First-principles data

r2SCAN gives tetragonal Pt2AuAl2 in P4/mbm, No. 127 a heat of formation of -0.8 eV atom⁻¹. r2SCAN+rVV10 predicts that tetragonal BaSnAs2 in I-42d, No. 122 has an energy above hull (E_hull) of 51 meV atom⁻¹, an energy of cohesion of 3.70 eV atom⁻¹, a density of 5.42 g/cc and a formation energy with SOC of -0.744 eV atom⁻¹. r2SCAN with HSE06 band edges gives N substituting for O in tetragonal Cd2OSe in I-42d, No. 122 a no. of unpaired e⁻ (charge 0) of 1 and a no. of unpaired e⁻ (charge -1) of 0.00. As measured, unstrained GeO2 (P42/mnm) has an electronic permittivity of 4.1 (in the basal plane). As measured, unstrained GeO2 (amorphous) has a refractive index of 1.607 (at 589 nm). r2SCAN gives orthorhombic germanium dioxide (GeO2) in Ima2, No. 46 (+2% uniaxial strain along [100]) a lowest zone-center optical phonon frequency (negative if imaginary) of 79.66 cm⁻¹, a mean clamped-ion dielectric constant of 2.321 and a n∞ (orientational average) of 1.523. r2SCAN gives hexagonal Ba4Au9Al13 in P-6m2, No. 187 a N(EF) with SOC of 0.38 per eV per atom. r2SCAN predicts that monoclinic calcium metavanadate (CaV2O6) in C2/m, No. 12 has an energy required to separate the solid into free neutral atoms of 5.97 eV atom⁻¹. r2SCAN gives orthorhombic YNiSi in Pnma, No. 62 an rms Fermi velocity of 0.38 ×10⁶ m/s, an electron–phonon coupling-weighted log-average phonon energy ħω_log of 17 meV, an Allen–Dynes root-mean-square phonon frequency ω2 of 20 meV, an electron-phonon coupling constant λ times mean square phonon energy of 190 meV², a phonon energy at 50% of the integrated e-ph coupling strength λ of 16 meV and a highest phonon energy ħω_max of 42 meV. r2SCAN gives trigonal SrMg2F6 in P-31m, No. 162 (at 600 K) a cubic anharmonic force as a percentage of the harmonic force at classical thermal displacements of 27, a 4ph percentage of the scattering rate of heat-carrying modes of 15 and a percentage of κ_lat carried by phonon coherences of 20. r2SCAN predicts that spinel CuRh2S4 has a B0 of 120 GPa. Measurements on Te (trigonal) find a band gap of 0.32 eV (low (cryogenic) temperature). HSE06 predicts that rhombohedral tellurium (Te) in R-3m, No. 166 has a calculated energy gap of 0.5 eV. HSE06 predicts that orthorhombic BaSr2O3 in Immm, No. 71 has a calculated smallest valence-to-conduction band separation at the same k-point of 3.95 eV. r2SCAN predicts that BaRhIrGa2 in P4/nmm has a N(EF) with SOC of 0.39 per eV per atom.